With r2SCAN, we obtain for Er2Mg2Ru in I4/mmm a hyperbolic spectral bandwidth Δ(ħω) of 0.00 eV and a mean interband ε″ (800–2500 nm) of 26. Calculations on Hf1 Rh2 Si2 in I4/mmm with r2SCAN yield a hyperbolic spectral bandwidth Δ(ħω) of 0.00 eV and a mean interband ε″ (800–2500 nm) of 25. Calculations on 193Ir Mössbauer spectroscopy of Al1 Ir2 Sb1 Ta2 in I-42d with r2SCAN yield an Ir Mössbauer shift δ (w.r.t. Ir metal) of 1.57 mm/s. Calculations on B3 Ga1 N4 in Imm2 (at 2 GPa) with rev-vdW-DF2 (remark: doubtful) yield a hole effective mass (harmonic mean over directions) of 0.753 m₀. Calculations on Cs1 Mo2 O8 Pu1 in P-3m1 with r2SCAN yield an energy above the hull (EAH) of 23 meV/atom, a cohesive energy (E_coh) of 5.68 eV atom⁻¹, a ρ_calc of 4.40 g/cm³ and a ΔE_f with SOC of -2.495 eV atom⁻¹. With r2SCAN, we obtain for As4 Au2 Ba3 Cd2 in P-3m1 (remark: without LO-TO splitting) a maximum zone-center phonon frequency (no LO-TO splitting) of 169 cm-1. Calculations on Cuᵢ in H5 Pd1 Rb3 in P4/mbm (in the growth that favours it most) with r²SCAN with HSE06 band edges yield a formation energy (charge +3, Fermi level at VBM) of -1.82 eV, a formation energy (charge +2, Fermi level at VBM) of -1.51 eV, a formation energy (charge +1, Fermi level at VBM) of -1.01 eV, a formation energy (charge 0, Fermi level at VBM) of 1.79 eV and a formation energy (charge -1, Fermi level at VBM) of 5.28 eV. With r²SCAN shifted to the HSE06 gap, we obtain for B2 Eu1 O6 Y1 in R-3 a lowest photon energy with direct absorption coefficient α_dir ≥ 1 μm⁻¹ of 3.09 eV, a calculated absorption onset relative to the band gap of 0.07 eV, a lowest photon energy with direct absorption coefficient α_dir ≥ 10 μm⁻¹ of 3.23 eV, an α_dir(589 nm) of 0.00 per μm and a theoretical maximum power conversion efficiency of a 0.5 μm thick solar cell from direct absorption of 3.5 %. Calculations on Pd3 Si1 Zn3 in R-3m with r2SCAN yield a minimum palladium–silicon bond distance d_min of 2.56 angstrom and a minimum palladium–zinc bond distance d_min of 2.56 angstrom. Experimentally, unstrained Cu1 Nb1 O3 (C2/m) has a smallest direct gap of 2.09 eV (powder, diffuse reflectance). With r²SCANh, we obtain for Cu1 Nb1 O3 in C2/m (-1% biaxial strain in the (001) plane) a calculated lowest direct band-gap energy E_dir of 2.090 eV, a strain-induced change in total energy of 0.987 meV/atom and an avg. in-plane stress (+ = tension) of -1.180 GPa. With r²SCANh+SOC, we obtain for PbZrP2O8 in P-3m1 a calculated bandgap energy of 5.01 eV. Calculations on As2 N1 Ru2 Sr2 in C2/m with r2SCAN yield a density of states within about 0.4 eV of the Fermi energy of 0.476 states/eV per atom.